Calculated properties

- Al3 Be2 Co1 Th3 (No. 189): r2SCAN meta-GGA mean atomic volume 19.6 Å³/atom
- Mo1 O6 W1 (No. 7): r2SCAN+U bulk modulus B 44 GPa
- As2 Cs1 Rh5 Zr1 (No. 123): DFT (PBE) magnetization M 0.00 μ_B/atom
- Al1 Ta2 Ti1 (No. 123): r2SCAN meta-GGA mean atomic volume 16.9 Å³/atom
- Ba2 O1 (No. 72): DFT (PBE) magnetization M 0.00 μ_B/atom
- Al2 Cu2 Mg1 Te5 (No. 5): r2SCAN with spin-orbit coupling energy separation between the valence-band maximum and the split-off band in r2SCAN 0.438 eV, valence-band-edge spin splitting calculated with r²SCAN 3 meV, αR (VBM, r2SCAN) 0.19 eV Å, fraction of the valence-band-edge spin texture along a single axis (r2SCAN) 85 %, overall weight of one spin axis in the VB-edge spin texture with the r2SCAN meta-GGA 75 %
- La1 O1 P1 Zn1 (No. 129), temperature: 300: Boltzmann equation in PET-MAD (on a structure that the potential relaxed and DFT didn't) phonon mean free path at 50% cumulative lattice thermal conductivity at 300 K (BTE, machine-learning potential) 27.5 nm
- hcp Os: DFT (PBEsol) elastic stiffness c13 236.5 GPa, elastic stiffness c33 891.8 GPa, elastic stiffness c44 276.6 GPa, Poisson's ratio from the Hill-averaged bulk and shear moduli 0.232, polycrystalline longitudinal sound velocity 5.978 km s⁻¹, polycrystalline transverse sound velocity 3.529 km s⁻¹ [lab value: C13 217.8 GPa (single crystal, 300 K), C33 819.9 GPa (single crystal, 300 K), C44 270 GPa (single crystal), Poisson's ratio 0.25 (hexagonal, 293 K), longitudinal speed of sound 5750 m/s (polycrystal, 293 K), transverse speed of sound 3340 m/s (hcp)]
- Al1 As1 Ga1 N1 (No. 156): DFT (PBEsol) electronic density of states near the Fermi level (within about 0.2 eV) 0.149 states/eV per atom, average electron speed at the Fermi level 3.939 10⁵ m/s
- Cl3 Cr1 (No. 193): HSE06 hybrid DFT calculated energy gap 4.00 eV [lab value: Cl3 Cr1 (phase not stated): band gap 3.0 eV (bulk)]
- Fe3 In1 V2 (No. 164): DFT (PBEsol) mass per unit volume 8.53 g/cm^3, D(EF) 0.79 per eV per atom
- F1 N1 Sr2 (No. 227): DD-r2SCANH with spin-orbit coupling calculated energy gap 3.18 eV